Simulation summary

Q: What does r2SCAN give for triclinic GaMg4AgY3K3Se3S9 (P1, no. 1)?
A: The volume per atom is 25.1 Å³ per atom.

Q: What does r2SCAN+rVV10 give for monoclinic C13H8N4S4 (C2/c, no. 15)?
A: The volume per atom is 12.1 Å³ per atom.

Task: estimate the BLYP+D3(BJ) result for rhombohedral HgNa2Cs2As2 (R-3m, no. 166).
Answer: volume per atom 36.6 Å³ per atom

Task: estimate the PET-OMat-S (machine-learned potential) result for cubic Tl2SbBi (F-43m, no. 216).
Answer: volume per atom 41.1 Å³ per atom

Q: What does PBEsol give for tetragonal MnTa4P (P4/mcc, no. 124)?
A: The volume per atom is 15.5 Å³ per atom.

Q: What does PBEsol give for rhombohedral Zn4CdS3Se2 (R3m, no. 160)?
A: The volume per atom is 21.5 Å³ per atom.

Q: What does r2SCAN give for paracelsian-type Ga2SrSi2O8?
A: The volume per atom is 13.8 Å³ per atom.
Experiment gives Ga2SrSi2O8 (C2/c) a volume of 13.97 Å³/atom (diffraction).

Q: What does PET-OMAD-S (machine-learned potential) give for hexagonal PdKCsGe2 (P-6m2, no. 187) (+1% isotropic strain within the (10-10) plane)?
A: The volume per atom is 41.1 Å³ per atom.

Q: What does vdW-DF3-opt2 give for orthorhombic ordered ZrI2.5Br0.5 (Amm2, no. 38)?
A: The volume per atom is 36.6 Å³ per atom.

Q: What does GFN1-xTB (tight binding) give for B2PAs (R3m) (-1.2% biaxial strain in the (10-10) plane)?
A: The volume per atom is 12.3 Å³ per atom.

Task: estimate the TM result for rock-salt yttrium nitride (Fm-3m, no. 225).
Answer: volume per atom 14.6 Å³ per atom
In experiments on it, the volume is 14.65 Å³/atom (diffraction).

Q: What does r2SCAN+rVV10 give for trigonal ZnSrSbO (P3m1, no. 156)?
A: The volume per atom is 23.0 Å³ per atom.

Q: What does r2SCAN give for tetragonal Ta2ZrN (P4/nmm, no. 129)?
A: The volume per atom is 15.4 Å³ per atom.

Task: estimate the CHGNet 0.3.0 (machine-learned potential) result for rhombohedral Co6Mo7 (R-3m, no. 166).
Answer: volume per atom 13.2 Å³ per atom

Task: estimate the PET-MAD-S 1.6 (machine-learned potential) result for rhombohedral ordered BaS0.5Se0.5 (R3m, no. 160).
Answer: volume per atom 34.6 Å³ per atom

Task: estimate the LDA result for cubic NiRhZr6 (Pm-3, no. 200).
Answer: volume per atom 18.6 Å³ per atom

Q: What does PBEsol give for tetragonal Fe3Ta2Zr (P4/mmm, no. 123) (FM spin arrangement)?
A: The volume per atom is 14.4 Å³ per atom.

Q: What does r2SCAN give for Cu2CdGeS2Se2 (Fmm2) (-2.4% biaxial strain in the (001) plane)?
A: The volume per atom is 21.0 Å³ per atom.

Q: What does r2SCAN+rVV10 give for orthorhombic MoZnPoO6 (P2_12_12, no. 18)?
A: The volume per atom is 13.0 Å³ per atom.

Q: What does r2SCAN give for trigonal AlB2N2P (P3m1, no. 156)?
A: The volume per atom is 9.5 Å³ per atom.

Q: What does r2SCAN give for orthorhombic Au2AgBa4 (Pnma, no. 62)?
A: The volume per atom is 41.5 Å³ per atom.

Q: What does r2SCAN give for tetragonal NiSr3N2O (P4/mmm, no. 123)?
A: The volume per atom is 18.0 Å³ per atom.

Q: What does r2SCAN give for orthorhombic K3ZnNO3Cl4 (Pnma, no. 62)?
A: The volume per atom is 22.4 Å³ per atom.
Experimentally, it has a volume of 22.64 Å³/atom (293 K, diffraction).

Q: What does r2SCAN give for palmierite-type strontium orthovanadate?
A: The volume per atom is 14.1 Å³ per atom.
In experiments on Sr3V2O8 (R-3m), the volume is 14.10 Å³/atom (diffraction).

Task: estimate the r2SCAN+D3(BJ) result for trigonal Pt2HfS5Se (P3m1, no. 156).
Answer: volume per atom 20.3 Å³ per atom

Q: What does r2SCAN+U give for Gd2Mo2O7 (I41/a)?
A: The volume per atom is 12.7 Å³ per atom.

Task: estimate the r2SCAN+D4 result for monoclinic PaThSe4 (P2/m, no. 10).
Answer: volume per atom 33.1 Å³ per atom

Q: What does r2SCAN+U+rVV10 give for monoclinic SnNi2O5 (C2/m, no. 12)?
A: The volume per atom is 11.3 Å³ per atom.

Task: estimate the PBEsol result for monoclinic Fe2TeSeS2 (Pm, no. 6).
Answer: volume per atom 15.9 Å³ per atom

Q: What does r2SCAN+U+rVV10 give for Rb2InTiI6 (P-1)?
A: The volume per atom is 42.3 Å³ per atom.

Q: What does r2SCAN give for trigonal PbBa2Te3 (P-3m1, no. 164) (-2% isotropic strain within the (0001) plane)?
A: The volume per atom is 40.1 Å³ per atom.

Task: estimate the BEEF-vdW result for AgGaCl4 (I-4) (remark: doubtful: it relaxed to a cell whose proportions differ from the given one's by over 8%).
Answer: volume per atom 31.1 Å³ per atom